DFT (r2SCAN) gives trigonal Ca2 Li3 Nb1 P4 (P3̄m1) a net magnetic moment μ of 0.0 μB per atom.
DFT-PBEsol gives orthorhombic Au4 Cu3 Fe1 (Pmmm) a net magnetic moment μ of 0.4 μB per atom.
DFT (r2SCAN) gives YGaN2 (I-42d) a net magnetic moment μ of 0.0 μB per atom.
r²SCAN+U gives cubic Ba2 Fe1 O6 Sb1 (Fm3̄m) a net magnetic moment μ of 0.0 μB per atom.
DFT (r2SCAN) gives Ni2FeO3 (Immm) a net magnetic moment μ of 0.0 μB per atom.
hybrid DFT (HSE06) predicts that L10 CoPt (+2.4% uniaxial strain along [110]) has a net magnetic moment μ of 1.3 μB per atom. Experimentally, unstrained CoPt (P4/mmm) has a net moment of 1.2 μB/atom.
rev-vdW-DF2 predicts that LiNiPO4 (Pnma) (remark: in its own antiferromagnetic order) has a net magnetic moment μ of 0.0 μB per atom.
DFT (r2SCAN) gives orthorhombic Ag4 F12 Hg1 (Immm) a net magnetic moment μ of 0.0 μB per atom.
r²SCAN+U gives trigonal F6 K1 Ni1 Pb1 (P312) a net magnetic moment μ of 0.0 μB per atom.
r²SCAN+rVV10 gives trigonal Li1 Mn1 Na1 Te2 (P3m1) a net magnetic moment μ of 0.0 μB per atom.
r²SCAN+U+rVV10 gives orthorhombic Cu1 O3 Si1 (Pmma) a net magnetic moment μ of 0.0 μB per atom.
DFT (r2SCAN) gives Sc2Pt3Al9 (C2/c) a net magnetic moment μ of 0.1 μB per atom.
DFT (r2SCAN) predicts that tetragonal Co2 Ge1 Ni1 (P4/mmm) has a net magnetic moment μ of 0.0 μB per atom.
DFT (r2SCAN) gives Sr2CuO2Se (P4/mmm) a net magnetic moment μ of 0.0 μB per atom.
r²SCAN+U gives monoclinic F5 O1 V2 (C2) a net magnetic moment μ of 0.4 μB per atom.
r²SCAN+U predicts that trigonal F6 Na2 U1 (P3̄) (remark: the magnetic order is undecided) has a net magnetic moment μ of 0.0 μB per atom.
r²SCAN+U gives BiV2O5 (P21/c) a net magnetic moment μ of 0.0 μB per atom.
DFT (r2SCAN) gives rhombohedral La1 Y1 (R3m) a net magnetic moment μ of 0.1 μB per atom.
hybrid DFT (HSE06) predicts that monoclinic Bi4 Mn3 O12 Sc1 (C2) (remark: the magnetic order is undecided) has a net magnetic moment μ of 0.6 μB per atom.
r²SCAN+U+rVV10 predicts that monoclinic Cl4 Hg1 V2 (C2/m) has a net magnetic moment μ of 0.0 μB per atom.
DFT (r2SCAN) gives tetragonal Cu1 Ge1 Li1 Mg1 Te4 (I4̄) a net magnetic moment μ of 0.0 μB per atom.
DFT (r2SCAN) predicts that hexagonal Be1 Ge1 Ti1 (P6₃/mmc) has a net magnetic moment μ of 0.0 μB per atom.
DFT (r2SCAN) predicts that orthorhombic Ba2 Bi2 Ca1 (Cmc2₁) has a net magnetic moment μ of 0.0 μB per atom.
DFT-PBEsol predicts that cubic Laves phase TaCo₂ has a net magnetic moment μ of 0.2 μB per atom.